Computed values

Calculations on MoTaHfO₆ (P3̄1c) with r2SCAN+U yield an isochoric heat capacity (50 K) of 24.3 J/(mol K), an isochoric heat capacity (100 K) of 64.8 J/(mol K), an isochoric heat capacity (200 K) of 132.3 J/(mol K), an isochoric heat capacity (298 K) of 169.2 J/(mol K), an isochoric heat capacity (600 K) of 207.9 J/(mol K) and an isochoric heat capacity (1000 K) of 217.8 J/(mol K).
Calculations on TaIn₂BiO₈ (Cmmm) with r2SCAN yield an isochoric heat capacity (50 K) of 42 J/(mol K), an isochoric heat capacity (100 K) of 104 J/(mol K), an isochoric heat capacity (200 K) of 188 J/(mol K), an isochoric heat capacity (298 K) of 234 J/(mol K), an isochoric heat capacity (600 K) of 280 J/(mol K) and an isochoric heat capacity (1000 K) of 292 J/(mol K).
With r2SCAN, we obtain for ZnP (P1̄) an isochoric heat capacity (50 K) of 14.0 J/(mol K), an isochoric heat capacity (100 K) of 26.8 J/(mol K), an isochoric heat capacity (200 K) of 40.0 J/(mol K), an isochoric heat capacity (298 K) of 44.8 J/(mol K), an isochoric heat capacity (600 K) of 48.6 J/(mol K) and an isochoric heat capacity (1000 K) of 49.4 J/(mol K).
Calculations on Na(C₂H₅O₂N)(NO₃) (Cc) with r2SCAN yield an isochoric heat capacity (50 K) of 57 J/(mol K), an isochoric heat capacity (100 K) of 100 J/(mol K), an isochoric heat capacity (200 K) of 142 J/(mol K), an isochoric heat capacity (298 K) of 174 J/(mol K), an isochoric heat capacity (600 K) of 250 J/(mol K) and an isochoric heat capacity (1000 K) of 303 J/(mol K).
With r2SCAN, we obtain for BaH₂TeO₂F₄ (Pmn2₁) an isochoric heat capacity (50 K) of 49 J/(mol K), an isochoric heat capacity (100 K) of 99 J/(mol K), an isochoric heat capacity (200 K) of 156 J/(mol K), an isochoric heat capacity (298 K) of 184 J/(mol K), an isochoric heat capacity (600 K) of 216 J/(mol K) and an isochoric heat capacity (1000 K) of 229 J/(mol K).
With r2SCAN, we obtain for GaAg₂BSe₄ (I4̄) an isochoric heat capacity (50 K) of 72.8 J/(mol K), an isochoric heat capacity (100 K) of 126.4 J/(mol K), an isochoric heat capacity (200 K) of 166.4 J/(mol K), an isochoric heat capacity (298 K) of 181.6 J/(mol K), an isochoric heat capacity (600 K) of 194.4 J/(mol K) and an isochoric heat capacity (1000 K) of 197.6 J/(mol K).
Calculations on NiRb₂Cl₆ (Fm3̄m) with r2SCAN+U+rVV10 yield an isochoric heat capacity (50 K) of 81.0 J/(mol K), an isochoric heat capacity (100 K) of 145.8 J/(mol K), an isochoric heat capacity (200 K) of 195.3 J/(mol K), an isochoric heat capacity (298 K) of 209.7 J/(mol K), an isochoric heat capacity (600 K) of 220.5 J/(mol K) and an isochoric heat capacity (1000 K) of 223.2 J/(mol K).
Calculations on ZrCaO₃ (R3̄) with r2SCAN yield an isochoric heat capacity (50 K) of 11.0 J/(mol K), an isochoric heat capacity (100 K) of 37.5 J/(mol K), an isochoric heat capacity (200 K) of 78.0 J/(mol K), an isochoric heat capacity (298 K) of 98.0 J/(mol K), an isochoric heat capacity (600 K) of 117.0 J/(mol K) and an isochoric heat capacity (1000 K) of 121.5 J/(mol K). Measurements on ZrCaO3 (Pnma) find a heat capacity of 23.88 cal/(mol K) (298 K).
Calculations on Ru₂SrBa₃O₉ (P3̄m1) with r2SCAN yield an isochoric heat capacity (50 K) of 78 J/(mol K), an isochoric heat capacity (100 K) of 164 J/(mol K), an isochoric heat capacity (200 K) of 261 J/(mol K), an isochoric heat capacity (298 K) of 308 J/(mol K), an isochoric heat capacity (600 K) of 354 J/(mol K) and an isochoric heat capacity (1000 K) of 366 J/(mol K).
Calculations on Nd2Pt2O7 (Fd-3m) with r2SCAN yield an isochoric heat capacity (50 K) of 35 J/(mol K), an isochoric heat capacity (100 K) of 87 J/(mol K), an isochoric heat capacity (200 K) of 165 J/(mol K), an isochoric heat capacity (298 K) of 210 J/(mol K), an isochoric heat capacity (600 K) of 254 J/(mol K) and an isochoric heat capacity (1000 K) of 267 J/(mol K).
Calculations on TiZn₂O₄ (Fd3̄m) with r2SCAN yield an isochoric heat capacity (50 K) of 17.5 J/(mol K), an isochoric heat capacity (100 K) of 57.4 J/(mol K), an isochoric heat capacity (200 K) of 111.3 J/(mol K), an isochoric heat capacity (298 K) of 137.2 J/(mol K), an isochoric heat capacity (600 K) of 163.1 J/(mol K) and an isochoric heat capacity (1000 K) of 170.1 J/(mol K). Measurements on it find a heat capacity of 32.821 cal/(mol K) (298 K).
With r2SCAN, we obtain for La₄Ba₃O₉ (R3) an isochoric heat capacity (50 K) of 112 J/(mol K), an isochoric heat capacity (100 K) of 218 J/(mol K), an isochoric heat capacity (200 K) of 320 J/(mol K), an isochoric heat capacity (298 K) of 357 J/(mol K), an isochoric heat capacity (600 K) of 387 J/(mol K) and an isochoric heat capacity (1000 K) of 395 J/(mol K).
With r2SCAN, we obtain for La2ZnO4 (Pnma) an isochoric heat capacity (50 K) of 32.9 J/(mol K), an isochoric heat capacity (100 K) of 77.0 J/(mol K), an isochoric heat capacity (200 K) of 126.0 J/(mol K), an isochoric heat capacity (298 K) of 147.7 J/(mol K), an isochoric heat capacity (600 K) of 166.6 J/(mol K) and an isochoric heat capacity (1000 K) of 171.5 J/(mol K).
Calculations on Ca2NiTeO6 (P21/c) with r2SCAN+U yield an isochoric heat capacity (50 K) of 22 J/(mol K), an isochoric heat capacity (100 K) of 76 J/(mol K), an isochoric heat capacity (200 K) of 153 J/(mol K), an isochoric heat capacity (298 K) of 192 J/(mol K), an isochoric heat capacity (600 K) of 232 J/(mol K) and an isochoric heat capacity (1000 K) of 243 J/(mol K).
Calculations on MgInF3 (C2/m) with r2SCAN+rVV10 yield an isochoric heat capacity (50 K) of 32.0 J/(mol K), an isochoric heat capacity (100 K) of 59.0 J/(mol K), an isochoric heat capacity (200 K) of 93.0 J/(mol K), an isochoric heat capacity (298 K) of 107.5 J/(mol K), an isochoric heat capacity (600 K) of 120.0 J/(mol K) and an isochoric heat capacity (1000 K) of 123.0 J/(mol K).
Calculations on CuZrSi (Pnma) with r2SCAN yield an isochoric heat capacity (50 K) of 12.9 J/(mol K), an isochoric heat capacity (100 K) of 37.8 J/(mol K), an isochoric heat capacity (200 K) of 60.3 J/(mol K), an isochoric heat capacity (298 K) of 67.5 J/(mol K), an isochoric heat capacity (600 K) of 72.9 J/(mol K) and an isochoric heat capacity (1000 K) of 74.1 J/(mol K).
Calculations on SnZnCu₂S₄ (P4̄2c) with r2SCAN yield an isochoric heat capacity (50 K) of 56.0 J/(mol K), an isochoric heat capacity (100 K) of 110.4 J/(mol K), an isochoric heat capacity (200 K) of 164.0 J/(mol K), an isochoric heat capacity (298 K) of 181.6 J/(mol K), an isochoric heat capacity (600 K) of 195.2 J/(mol K) and an isochoric heat capacity (1000 K) of 197.6 J/(mol K). Measurements on SnZnCu2S4 (I-4) find a heat capacity of 190 J/(mol K) (polycrystal, 295 K, relaxation calorimetry).
Calculations on NbCo₃Ba₄O₁₂ (P1) with r2SCAN+U yield an isochoric heat capacity (50 K) of 70 J/(mol K), an isochoric heat capacity (100 K) of 170 J/(mol K), an isochoric heat capacity (200 K) of 316 J/(mol K), an isochoric heat capacity (298 K) of 392 J/(mol K), an isochoric heat capacity (600 K) of 466 J/(mol K) and an isochoric heat capacity (1000 K) of 486 J/(mol K).
With r2SCAN+rVV10, we obtain for YPSe₂S₂ (P1̄) an isochoric heat capacity (50 K) of 41.4 J/(mol K), an isochoric heat capacity (100 K) of 82.8 J/(mol K), an isochoric heat capacity (200 K) of 118.8 J/(mol K), an isochoric heat capacity (298 K) of 132.6 J/(mol K), an isochoric heat capacity (600 K) of 144.6 J/(mol K) and an isochoric heat capacity (1000 K) of 147.6 J/(mol K).
Calculations on BaHfB₂O₆ (R3̄c) with r2SCAN yield an isochoric heat capacity (50 K) of 39 J/(mol K), an isochoric heat capacity (100 K) of 80 J/(mol K), an isochoric heat capacity (200 K) of 132 J/(mol K), an isochoric heat capacity (298 K) of 163 J/(mol K), an isochoric heat capacity (600 K) of 213 J/(mol K) and an isochoric heat capacity (1000 K) of 234 J/(mol K).
Calculations on GaTaO4 (C2/m) with r2SCAN yield an isochoric heat capacity (50 K) of 16.2 J/(mol K), an isochoric heat capacity (100 K) of 46.2 J/(mol K), an isochoric heat capacity (200 K) of 88.8 J/(mol K), an isochoric heat capacity (298 K) of 111.0 J/(mol K), an isochoric heat capacity (600 K) of 136.8 J/(mol K) and an isochoric heat capacity (1000 K) of 144.6 J/(mol K).
Calculations on CsNaTe (P4/nmm) with r2SCAN+rVV10 yield an isochoric heat capacity (50 K) of 45.0 J/(mol K), an isochoric heat capacity (100 K) of 63.3 J/(mol K), an isochoric heat capacity (200 K) of 71.4 J/(mol K), an isochoric heat capacity (298 K) of 73.2 J/(mol K), an isochoric heat capacity (600 K) of 74.4 J/(mol K) and an isochoric heat capacity (1000 K) of 74.7 J/(mol K).
With r2SCAN+U, we obtain for VKCs₂F₆ (R3̄m) an isochoric heat capacity (50 K) of 81 J/(mol K), an isochoric heat capacity (100 K) of 144 J/(mol K), an isochoric heat capacity (200 K) of 202 J/(mol K), an isochoric heat capacity (298 K) of 224 J/(mol K), an isochoric heat capacity (600 K) of 242 J/(mol K) and an isochoric heat capacity (1000 K) of 247 J/(mol K).
Calculations on K2Mn3S4 (P2/c) with r2SCAN yield an isochoric heat capacity (50 K) of 68.4 J/(mol K), an isochoric heat capacity (100 K) of 135.0 J/(mol K), an isochoric heat capacity (200 K) of 191.7 J/(mol K), an isochoric heat capacity (298 K) of 207.9 J/(mol K), an isochoric heat capacity (600 K) of 220.5 J/(mol K) and an isochoric heat capacity (1000 K) of 223.2 J/(mol K).
Calculations on CdRb₂Cl₂F₂ (I4/mmm) with r2SCAN+rVV10 yield an isochoric heat capacity (50 K) of 67.9 J/(mol K), an isochoric heat capacity (100 K) of 122.5 J/(mol K), an isochoric heat capacity (200 K) of 156.8 J/(mol K), an isochoric heat capacity (298 K) of 165.9 J/(mol K), an isochoric heat capacity (600 K) of 172.2 J/(mol K) and an isochoric heat capacity (1000 K) of 173.6 J/(mol K).
Calculations on AlScO₃ (R3̄) with r2SCAN yield an isochoric heat capacity (50 K) of 4.0 J/(mol K), an isochoric heat capacity (100 K) of 22.0 J/(mol K), an isochoric heat capacity (200 K) of 63.5 J/(mol K), an isochoric heat capacity (298 K) of 88.0 J/(mol K), an isochoric heat capacity (600 K) of 113.5 J/(mol K) and an isochoric heat capacity (1000 K) of 120.5 J/(mol K).
With r2SCAN, we obtain for TiP-type ZrAs (P6₃/mmc) an isochoric heat capacity (50 K) of 11.8 J/(mol K), an isochoric heat capacity (100 K) of 30.2 J/(mol K), an isochoric heat capacity (200 K) of 43.4 J/(mol K), an isochoric heat capacity (298 K) of 46.8 J/(mol K), an isochoric heat capacity (600 K) of 49.0 J/(mol K) and an isochoric heat capacity (1000 K) of 49.6 J/(mol K).
Calculations on Zr₂Se₃S₃ (Pm) with r2SCAN+rVV10 yield an isochoric heat capacity (50 K) of 48.0 J/(mol K), an isochoric heat capacity (100 K) of 112.8 J/(mol K), an isochoric heat capacity (200 K) of 165.6 J/(mol K), an isochoric heat capacity (298 K) of 182.4 J/(mol K), an isochoric heat capacity (600 K) of 195.2 J/(mol K) and an isochoric heat capacity (1000 K) of 197.6 J/(mol K).
With r2SCAN, we obtain for KBC₄N₄ (I4₁/a) an isochoric heat capacity (50 K) of 55 J/(mol K), an isochoric heat capacity (100 K) of 98 J/(mol K), an isochoric heat capacity (200 K) of 144 J/(mol K), an isochoric heat capacity (298 K) of 169 J/(mol K), an isochoric heat capacity (600 K) of 204 J/(mol K) and an isochoric heat capacity (1000 K) of 224 J/(mol K).
With r2SCAN, we obtain for In₂AuCa (Cmcm) an isochoric heat capacity (50 K) of 49.2 J/(mol K), an isochoric heat capacity (100 K) of 80.4 J/(mol K), an isochoric heat capacity (200 K) of 94.0 J/(mol K), an isochoric heat capacity (298 K) of 97.2 J/(mol K), an isochoric heat capacity (600 K) of 99.2 J/(mol K) and an isochoric heat capacity (1000 K) of 99.6 J/(mol K).
With r2SCAN, we obtain for GaLi₃N₂ (Ia3̄) an isochoric heat capacity (50 K) of 5.4 J/(mol K), an isochoric heat capacity (100 K) of 26.4 J/(mol K), an isochoric heat capacity (200 K) of 75.6 J/(mol K), an isochoric heat capacity (298 K) of 105.6 J/(mol K), an isochoric heat capacity (600 K) of 136.2 J/(mol K) and an isochoric heat capacity (1000 K) of 144.6 J/(mol K).
Calculations on orthorhombic NaClO₄ with r2SCAN yield an isochoric heat capacity (50 K) of 34.2 J/(mol K), an isochoric heat capacity (100 K) of 60.0 J/(mol K), an isochoric heat capacity (200 K) of 84.0 J/(mol K), an isochoric heat capacity (298 K) of 100.8 J/(mol K), an isochoric heat capacity (600 K) of 129.6 J/(mol K) and an isochoric heat capacity (1000 K) of 141.0 J/(mol K). Experimentally, it has a heat capacity of 110.4 J/(mol K) (298.15 K).